Measured properties

As measured, ZnIn2Se4 (alloy, I-42m, 14 atoms per cell, X-ray diffraction) is found to have a conventional cell volume of 372.3 Å³.
As measured, EuSi2 (α-ThSi2 type, I41/amd, Z = 4) is found to have a conventional cell volume of 253 Å³.
NdSn4Rh2 (Pnma, Z = 4, diffraction) was studied experimentally, and its conventional cell volume equals 603.8 Å³.
La2TeO2 (I4/mmm, Z = 2, powder X-ray diffraction) was studied experimentally, and its conventional cell volume equals 222 Å³.
As measured, C2H5O2N (P31, 30 atoms per cell, 153 K, diffraction) is found to have a conventional cell volume of 233.5 Å³.
As measured, MnGaGe (P4/nmm, Z = 2) is found to have a conventional cell volume of 92.57 Å³.
As measured, TiCu4 (Pnma, 20 atoms per cell, electron diffraction) is found to have a conventional cell volume of 254.3 Å³.
UI2O8 (P21/c, 22 atoms per cell, diffraction) was studied experimentally, and its conventional cell volume equals 355.8 Å³.
As measured, CdH9C5S3N2Cl (P-1, Z = 2, 293 K, diffraction) is found to have a conventional cell volume of 586.1 Å³.
Ag2S (high argentite, cubic, Fm-3m, Z = 4) was studied experimentally, and its conventional cell volume equals 246.4 Å³.
LaOs4Sb12 (Im-3, Z = 2) was studied experimentally, and its conventional cell volume equals 806.4 Å³.
As measured, CPO2NF2 (I-4, 56 atoms per cell, 135 K, diffraction) is found to have a conventional cell volume of 837.3 Å³.
As measured, C6H3O6N5 (Pca21, 80 atoms per cell, 93 K, diffraction) is found to have a conventional cell volume of 875.8 Å³.
LiCoO2 (layered rhombohedral (alpha-NaFeO2 type), R-3m, hexagonal axes, Z = 3, hexagonal setting, powder XRD) was studied experimentally, and its conventional cell volume equals 96.31 Å³.
FeH10C2SN2O4F3 (P212121, Z = 4, 293 K, diffraction) was studied experimentally, and its conventional cell volume equals 801.6 Å³.
As measured, U3Cu2H10C2O20 (P-1, Z = 1, diffraction) is found to have a conventional cell volume of 421 Å³.
As measured, Al (Fm-3m, 4 atoms per cell) is found to have a conventional cell volume of 65.55 Å³.
As measured, Ti3Al (P63/mmc, 8 atoms per cell, 300 K, diffraction) is found to have a conventional cell volume of 133.8 Å³.
Cs2KCoF6 (Fm-3m, Z = 4, powder, X-ray diffraction) was studied experimentally, and its conventional cell volume equals 721.7 Å³.
As measured, LiIn2Ir (Fm-3m, 16 atoms per cell, diffraction) is found to have a conventional cell volume of 270.1 Å³.
As measured, FePt3 (cP4, Pm-3m, 4 atoms per cell) is found to have a conventional cell volume of 59.32 Å³.
As measured, C8H4BrF2N (P-1, 32 atoms per cell, 100 K, diffraction) is found to have a conventional cell volume of 394.9 Å³.
As measured, ThSi2 (I41/amd, 12 atoms per cell) is found to have a conventional cell volume of 245.8 Å³.
As measured, CeH3C3O6 (R3m, hexagonal axes, Z = 3, 296 K, diffraction) is found to have a conventional cell volume of 409 Å³.
As measured, AgH8C6IN2 (P-1, 36 atoms per cell, 293 K, diffraction) is found to have a conventional cell volume of 441.8 Å³.
As measured, Ce2CuGe6 (Amm2, 18 atoms per cell, diffraction) is found to have a conventional cell volume of 370.1 Å³.
As measured, LaRh3C (cubic perovskite, Pm-3m, Z = 1, powder XRD) is found to have a conventional cell volume of 75.15 Å³.
As measured, BaFeO2F (6H hexagonal perovskite, P63/mmc, 30 atoms per cell, powder, 300 K, coupled Rietveld XRD and neutron diffraction) is found to have a conventional cell volume of 408.8 Å³.
KMn6P7O24 (P21/m, 76 atoms per cell, diffraction) was studied experimentally, and its conventional cell volume equals 898.5 Å³.
ErNi4Au (MgSnCu4 type, F-43m, Z = 4, X-ray powder diffraction) was studied experimentally, and its conventional cell volume equals 342 Å³.
As measured, Pu (δ, fcc, Fm-3m, 4 atoms per cell, polycrystal, 693 K, X-ray diffraction) is found to have a conventional cell volume of 99.32 Å³.
YbIn (Pm-3m, 2 atoms per cell, diffraction) was studied experimentally, and its conventional cell volume equals 56.09 Å³.